Simulation summary

zirconyl sulfate [No. 63] | r2SCAN+D4 | mean atomic volume 16.4 Å^3/atom
rubidium hydrogen selenide [No. 11] | r2SCAN+rVV10 | mean atomic volume 28.2 Å^3/atom
ruthenium dioxide [No. 136], at 6 gigapascals | PET-OMAD-S (machine-learned potential) | mean atomic volume 10.1 Å^3/atom; vs lab value: RuO2 (P42/mnm) at ambient pressure: volume = 10.45 Å³/atom (diffraction)
rubidium disilicate [No. 14] | r2SCAN+rVV10 | mean atomic volume 17.0 Å^3/atom
SnPbTe2 [P4/mmm] | DFT (PBEsol) | mean atomic volume 32.2 Å^3/atom
Zr3CuTe6 [No. 157], spin-restricted | r2SCAN meta-GGA | mean atomic volume 28.8 Å^3/atom
VNBr [No. 65] | PET-OMat-S (machine-learned potential) | mean atomic volume 15.2 Å^3/atom
Heusler SnAg2Li | DFT (PBEsol) | mean atomic volume 17.6 Å^3/atom; vs lab value: volume = 17.90 Å³/atom (293 K, diffraction)
TlAs2O6 [No. 162] | r2SCAN meta-GGA | mean atomic volume 12.7 Å^3/atom
Y3Co2Ge3 [Cmcm] | r2SCAN meta-GGA | mean atomic volume 19.1 Å^3/atom
VSc5C4F4 [No. 156] | r2SCAN+rVV10 | mean atomic volume 11.9 Å^3/atom
Co2Si-type distrontium germanide | DFT (PBE) | mean atomic volume 34.2 Å^3/atom; vs lab value: volume = 33.67 Å³/atom (diffraction)
CuKTe [No. 194] | r2SCAN meta-GGA | mean atomic volume 28.7 Å^3/atom
HgI4 [No. 115] | r2SCAN+rVV10 | mean atomic volume 43.2 Å^3/atom
Nb2CN [No. 123] | DFT (PBEsol) | mean atomic volume 10.7 Å^3/atom
zinc-blende beryllium selenide [No. 216], at 12 gigapascals | GFN1-xTB (tight binding) | mean atomic volume 15.3 Å^3/atom
Ga3P2Sb [No. 119] | PET-MAD-S 1.6 (machine-learned potential) | mean atomic volume 22.9 Å^3/atom
ordered Ga0.5Al0.5P [No. 115], +2.4% biaxial strain parallel to (110) | DFT-LDA | mean atomic volume 20.4 Å^3/atom
Mn2CuNa3Te4 [No. 8] | r2SCAN meta-GGA | mean atomic volume 28.2 Å^3/atom
delta-AuSn [P63/mmc] | DFT (PBEsol) | mean atomic volume 22.5 Å^3/atom; vs lab value: volume = 22.35 Å³/atom (diffraction)
antifluorite Li2Se [Fm-3m] | PET-OMat-S (machine-learned potential) | mean atomic volume 18.0 Å^3/atom; vs lab value: volume = 18.05 Å³/atom (diffraction)
NiIrSi4 [No. 166], at 2.5 gigapascals | DFT (PBEsol) | mean atomic volume 14.0 Å^3/atom
hcp silver [No. 194] | SCC-DFTB (tight binding) | mean atomic volume 19.3 Å^3/atom; vs lab value: volume = 17.81 Å³/atom (diffraction)
Cs2NiO3 [Cmc21] | r2SCAN+rVV10 | mean atomic volume 21.9 Å^3/atom